First-principles data

| compound | space group | system | functional | remark | result | observed |
|---|---|---|---|---|---|---|
| L12 scandium trialuminide | - | - | DFT (PBEsol) | - | frequency of the lowest Γ-point optical mode (negative values denote imaginary frequencies) 240.9 cm^-1; λ 0.193; electronic MFP λe (T = 300 K) 22.16 nm | - |
| Cu₂MgO₃ | Pmmn | - | r²SCAN linear response, Monte Carlo | - | T_N (linear response) 184 K | Néel temperature = 95 K |
| BaThN₂ | P6₃/mmc | - | r2SCAN meta-GGA | - | ε∞ 7.89; frequency of the softest optical mode at the Brillouin-zone center 39 cm^-1; frequency of the highest optical mode at the Γ point (LO–TO splitting included) 497 cm^-1; mean polar phonon frequency 147 cm^-1 | - |
| Cs2GeP2O7 | Pba2 | - | r2SCAN meta-GGA | - | net spin moment 0.00 μ_B/atom | - |
| ordered Ba₀.₇₅Sr₀.₂₅O | P6₃/mmc | - | r2SCAN meta-GGA | - | mean atomic volume 23.7 Å3/atom | - |
| 1T-palladium ditelluride | - | +1.6% biaxial strain in the (0001) plane | DFT (PBEsol) | - | in-plane ρλ product 11.46 10⁻¹⁶ Ω m²; c-axis resistivity–mean free path product 14.80 10⁻¹⁶ Ω m²; energy relative to the unstrained structure 4.748 meV per atom; average in-plane stress (σxx + σyy)/2 (tensile > 0) 1.963 GPa | - |
| Li2LaVN3 | C2/m | - | r²SCAN+rVV10 | - | mass density 4.47 g/cm3; signed distance to the hull of all other phases (positive above) 141 meV per atom; cohesion energy 4.94 eV per atom | - |
| ordered Ga₀.₅Al₀.₅BN₂ | Cm | +1.5% uniaxial strain along [001] | DFT (PBEsol) | - | computed Eg (direct) 3.774 eV | - |
| KSrBi | F-43m | - | DFT (PBE) | - | mass density 4.07 g/cm3; signed distance to the hull of all other phases (positive above) 33 meV per atom; cohesion energy 2.31 eV per atom | - |
| Hg₃OCl₂ | Imma | - | r²SCAN+rVV10 | - | net spin moment 0.00 μ_B/atom | - |
| CsCl-type LaIn | - | - | PET-OMAD-S (machine-learned potential) | - | mean atomic volume 29.3 Å3/atom | - |
| magnesium cobalt hydride | C2/m | - | r2SCAN meta-GGA | - | formation energy -0.29 eV per atom | Mg2CoH5 (P4/nmm): formation enthalpy = -215 kJ/mol |
| CsAu₃ | R-3m | - | r2SCAN meta-GGA | - | formation energy -0.27 eV per atom | - |
| pentalithium aluminate | Pmmn | - | r2SCAN meta-GGA | - | mass density 2.27 g/cm3; signed distance to the hull of all other phases (positive above) 5 meV per atom; cohesion energy 4.67 eV per atom | Li5AlO4 (phase not stated): density = 2.22 g/cm³ |
| MnRh₂H | Pnma | - | r2SCAN meta-GGA | - | mass density 9.85 g/cm3; signed distance to the hull of all other phases (positive above) -11 meV per atom; cohesion energy 4.35 eV per atom; density of states at the Fermi level 0.68 per eV per atom | - |
| europium telluride(001) | Fm-3m | 15.9 Å film | DFT-LDA | doubtful: it includes the strain energy of another functional's geometry | surface energy σ 0.49 J/m2 | - |
| Si, doped with 10^19.8 cm⁻³ Ga, grown at 680 °C | - | - | VASP (PBEsol with hybrid band edges) | in holes, at the solubility limit | log₁₀ of the upper limit on doping in cm⁻³ 18.78 | - |
| Ba₃Mg₃Bi₄ | I-43d | - | r²SCAN+rVV10 | - | mean atomic volume 33.6 Å3/atom | - |
| MgCrAs | P4/nmm | - | r2SCAN meta-GGA | - | site magnetic moment (max.) 3.38 Bohr magnetons; μ0M 0.00 T; absolute value of the spin polarization at EF 0.0 %; ferromagnetic stabilization energy relative to the lowest competing magnetic order -438 meV per magnetic atom | - |
| In-doped (10^20.37 cm⁻³) GeSi with x_Si = 25% and a growth temperature of 425 °C | - | - | HSE (25% exact exchange in Si, 33% in Ge) | - | acceptor level EA 0.0487 eV | - |
| RbReF₅ | P4/mmm | - | r²SCAN+rVV10 | - | net spin moment 0.00 μ_B/atom | - |
| CaF2 | Fm-3m | +2% biaxial strain in the (001) plane | DFT (PBE) | - | computed Eg (direct) 7.032 eV | unstrained CaF2 (Fm-3m): smallest direct gap = 12.1 eV (far-UV reflectance) |
| ScPdBe | Pnma | - | r2SCAN meta-GGA | - | formation energy -0.62 eV per atom | - |
| cesium hexachloromolybdate(IV) | I4/mmm | - | r²SCAN+rVV10 | - | formation energy -1.83 eV per atom | Cs2MoCl6 (Fm-3m): formation enthalpy = -1512 kJ/mol (single crystal, 298 K) |